Calculated properties

| Formula | Space group | Case | Functional | Remark | Result | experiment |
|---|---|---|---|---|---|---|
| ZnSe | Fm-3m | - | WC | - | near-Fermi-level density of states (DOS, window half-width ≈ 0.2 eV) 0.292 states/eV per atom; Fermi-surface average of v_F 5.061 10⁵ m/s | - |
| CaAl2Si2 | P-3m1 | on the lattice of SrAl2Si2 | DFT (LDA) | - | near-Fermi-level density of states (DOS, window half-width ≈ 0.2 eV) 0.129 states/eV per atom | - |
| Ni3Pb2Se2 shandite | - | - | TPSS | - | near-Fermi-level density of states (DOS, window half-width ≈ 0.2 eV) 0.609 states/eV per atom | - |
| Nb4Si2CN | P-3m1 | on the lattice of Nb4Al2CN | RPBE | - | near-Fermi-level density of states (DOS, window half-width ≈ 0.2 eV) 0.605 states/eV per atom | - |
| Li3Al2 | R-3m | - | DFT-PBE | - | near-Fermi-level density of states (DOS, window half-width ≈ 0.2 eV) 0.199 states/eV per atom | - |
| CrB-type BaPb | Cmcm | - | DFT-PBE | - | near-Fermi-level density of states (DOS, window half-width ≈ 0.2 eV) 0.436 states/eV per atom | - |
| NbC | Fm-3m | on the lattice of VC | DFT (LDA) | - | near-Fermi-level density of states (DOS, window half-width ≈ 0.2 eV) 0.279 states/eV per atom; Fermi-surface average of v_F 9.683 10⁵ m/s | - |
| MoAl2 | P6/mmm | - | DFT-PBE | - | near-Fermi-level density of states (DOS, window half-width ≈ 0.2 eV) 0.558 states/eV per atom; Fermi-surface average of v_F 3.892 10⁵ m/s | - |
| WAs | I41md | (110) surface, 5.9 Å film | DFT (LDA) | - | near-Fermi-level density of states (DOS, window half-width ≈ 0.2 eV) 0.626 states/eV per atom | - |
| purple plague (AuAl2) | - | on the lattice of AuGa2 | DFT-PBE | - | near-Fermi-level density of states (DOS, window half-width ≈ 0.2 eV) 0.317 states/eV per atom; Fermi-surface average of v_F 10.83 10⁵ m/s | - |
| L10 NiCu | P4/mmm | - | DFT-PBE | doubtful | near-Fermi-level density of states (DOS, window half-width ≈ 0.2 eV) 1.210 states/eV per atom | - |
| WC-type VN | P-6m2 | - | DFT-PBEsol | doubtful | near-Fermi-level density of states (DOS, window half-width ≈ 0.2 eV) 0.150 states/eV per atom | - |
| AlB2-type titanium diboride | P6/mmm | -3% biaxial strain in the (0001) plane | DFT-PBEsol | - | near-Fermi-level density of states (DOS, window half-width ≈ 0.2 eV) 0.118 states/eV per atom; free-carrier plasma energy averaged over all directions 3.970 eV; basal-plane Drude plasma energy ħω_p 4.023 eV; c-axis Drude plasma frequency 3.860 eV; ρ_0λ averaged over transport directions 21.64 10⁻¹⁶ Ω m²; product of resistivity and electron mean free path in the ab plane 20.55 10⁻¹⁶ Ω m² | - |
| L10 PtZn | P4/mmm | at 5 GPa | optB88-vdW | - | near-Fermi-level density of states (DOS, window half-width ≈ 0.2 eV) 0.223 states/eV per atom; Fermi-surface average of v_F 11.24 10⁵ m/s | - |
| cadmium oxide | Fm-3m | +2.4% uniaxial strain along [111] | PBE+D3(BJ) | - | near-Fermi-level density of states (DOS, window half-width ≈ 0.2 eV) 0.041 states/eV per atom | - |
| D022 TiAl3 | I4/mmm | +1.6% uniaxial strain along [001], other dimensions held | DFT-PBE | - | near-Fermi-level density of states (DOS, window half-width ≈ 0.2 eV) 0.426 states/eV per atom; Fermi-surface average of v_F 4.739 10⁵ m/s; elastic strain energy 2.575 meV/atom; axial stress under uniaxial loading (tensile positive) 3.381 GPa | - |
| Dy2O2Te | I4/mmm | - | DFT-PBE | - | near-Fermi-level density of states (DOS, window half-width ≈ 0.2 eV) 2.604 states/eV per atom; electron spin polarization in an energy window around E_F -94.57 %; highest spin moment of any atom 4.737 Bohr magnetons | - |
| titanium | P6/mmm | - | DFT-PBE | - | near-Fermi-level density of states (DOS, window half-width ≈ 0.2 eV) 0.991 states/eV per atom; Fermi-surface average of v_F 2.140 10⁵ m/s; free-carrier plasma energy averaged over all directions 2.917 eV; basal-plane Drude plasma energy ħω_p 2.888 eV; c-axis Drude plasma frequency 2.976 eV; ρ_0λ averaged over transport directions 16.38 10⁻¹⁶ Ω m² | Ti (P63/mmc): plasma energy 2.52 eV (Drude fit by eye to infrared optical constants) |
| maldonite (Au2Bi) | - | at 6 GPa | DFT-PBEsol | - | near-Fermi-level density of states (DOS, window half-width ≈ 0.2 eV) 0.220 states/eV per atom; arithmetic mean of the Voigt and Reuss shear moduli 36.71 GPa; aggregate Young's modulus Y (VRH) 102.0 GPa; C11 192.9 GPa; C12 134.7 GPa; C44 42.86 GPa | - |
| SrSnGe | P-6m2 | - | r²SCAN+rVV10 | - | near-Fermi-level density of states (DOS, window half-width ≈ 0.2 eV) 0.414 states/eV per atom; Fermi-surface average of v_F 7.349 10⁵ m/s; free-carrier plasma energy averaged over all directions 4.963 eV; basal-plane Drude plasma energy ħω_p 5.495 eV; c-axis Drude plasma frequency 3.672 eV; ρ_0λ averaged over transport directions 17.20 10⁻¹⁶ Ω m² | - |
| Heusler TiNi2Sn | - | at 8 GPa | DFT-PBEsol | - | near-Fermi-level density of states (DOS, window half-width ≈ 0.2 eV) 0.621 states/eV per atom; Fermi-surface average of v_F 3.187 10⁵ m/s; arithmetic mean of the Voigt and Reuss shear moduli 50.25 GPa; aggregate Young's modulus Y (VRH) 139.6 GPa; C11 235.2 GPa; C12 197.9 GPa | - |
| BeTiCTe | R3m | - | DFT-PBEsol | - | near-Fermi-level density of states (DOS, window half-width ≈ 0.2 eV) 0.647 states/eV per atom; Fermi-surface average of v_F 3.396 10⁵ m/s | - |
| MoP | P-6m2 | - | DFT-PBE | - | near-Fermi-level density of states (DOS, window half-width ≈ 0.2 eV) 0.411 states/eV per atom; Fermi-surface average of v_F 5.949 10⁵ m/s | - |
| Ba2LaIrO6 | R-3 | - | DFT-PBE | - | near-Fermi-level density of states (DOS, window half-width ≈ 0.2 eV) 0.353 states/eV per atom; electron spin polarization in an energy window around E_F -95.08 %; highest spin moment of any atom 0.810 Bohr magnetons | - |